monoclinic B2O7Zn4 in No. 5 was studied in DFT-r2SCAN, where its mean Bader basin volume (Zn) equals 11.5 Å³, its mean Bader basin volume (B) equals 1.9 Å³ and its mean Bader basin volume (O) equals 16.5 Å³.
The 193Ir Mössbauer spectrum of Ca2Ir3Si5 in C2/c was studied in DFT-r2SCAN, where its mean isomer shift against Ir metal equals 0.47 mm/s.
orthorhombic CaCd2Se3 in No. 44 was studied in perturbation theory (r2SCAN), where its electronic permittivity, as AMSET was given it equals 5.2.
Within PBEsol+DMFT at 600 K with a fixed double counting, paramagnetic, hexagonal Mn3Sn in No. 194 (double counting: fixed, kelvin: 600) is found to have a paramagnet's gap by DMFT of 0.0 eV, a paramagnet's largest lasting local moment along one axis by DMFT of 3.50 μB and a largest instantaneous local moment along one axis by DMFT of 3.62 μB. When Mn3Sn (P63/mmc) is measured, the band gap is 0 eV (a metal, no gap).
MgTe in F-43m (-1% uniaxial strain along [110]) was studied in DFT (LDA), where its calculated smallest direct gap equals 2.158 eV. Experimentally, unstrained MgTe (F-43m) has a band gap of 3.5 eV (quoted in the Experimental column of Table 1).
C14H13ClCuN2O6 in P-1 was studied in r2SCAN+rVV10, where its mean Bader charge (N) equals -1.33 e, its mean Bader charge (H) equals 0.24 e, its mean Bader charge (Cu) equals 1.11 e, its mean Bader charge (C) equals 0.46 e, its mean Bader charge (O) equals -1.23 e and its mean Bader charge (Cl) equals -0.63 e.
Within r2SCAN+rVV10, orthorhombic scandium sesquitelluride in No. 71 is found to have a mean Bader charge (Sc) of 1.69 e and a mean Bader charge (Te) of -1.12 e.
Within DFT-r2SCAN, tetragonal AuNb5Pd4 in No. 123 (remark: metallic, and in good metals electrons carry most of the heat) is found to have a bulk over shear modulus of 2.67, a longitudinal sound speed of 5.24 km/s, a transverse sound speed of 2.62 km/s, a mean sound speed of 2.94 km/s, a Debye temperature of 345 K and a minimum lattice thermal conductivity of 0.91 W/(m K).
Within r2SCAN with spin–orbit coupling, rhombohedral BaF6Mn in No. 166 is found to have an orbital moments (spins along a, Mn) of -0.018 μB.
The (001) surface of TaSn2 in Fddd (ending in half a plane of Sn over Sn) was studied in DFT-r2SCAN, where its work function equals 4.3 eV.
HfSSe on SnS2 was studied in HSE06 with r2SCAN's spin-orbit shift, where its calculated lower sheet's gap equals 2.457 eV and its calculated upper sheet's gap equals 1.411 eV.
orthorhombic GaOZr3 in No. 63 was studied in DFT-r2SCAN, where its states at the Fermi level per eV per atom of its element (Zr 4d) equals 0.67, its states at the Fermi level per eV per atom of its element (Ga 4s) equals 0.014, its states at the Fermi level per eV per atom of its element (Ga 4p) equals 0.17 and its states at the Fermi level per eV per atom of its element (O 2p) equals 0.043.
Within r2SCAN+U, orthorhombic triiron tetraoxide in No. 40 is found to have a net magnetic moment of 0.0 μB/atom. Experimentally, Fe3O4 (magnetite) has a saturation moment per atom of 0.586 μB (saturation moment per formula unit, 0 K).
tetragonal Al5Ir4Ta (101) in No. 123 (film thickness 8.7 Å) was studied in DFT-r2SCAN, where its density of states within about 0.2 eV of the Fermi level equals 0.391 states/eV per atom.
monoclinic CsKO4Tc in No. 11 was studied in DFT-r2SCAN, where its mean Bader basin volume (Cs) equals 37.1 Å³, its mean Bader basin volume (K) equals 20.1 Å³, its mean Bader basin volume (Tc) equals 12.2 Å³ and its mean Bader basin volume (O) equals 19.4 Å³.
YCo3Ge2 in P6/mmm was studied in DFT-r2SCAN, where its absorption of a small sphere in water (400 to 700 nm) equals 18 μm²/μm³ and its absorption of a small sphere in water (700 to 1350 nm) equals 6.2 μm²/μm³.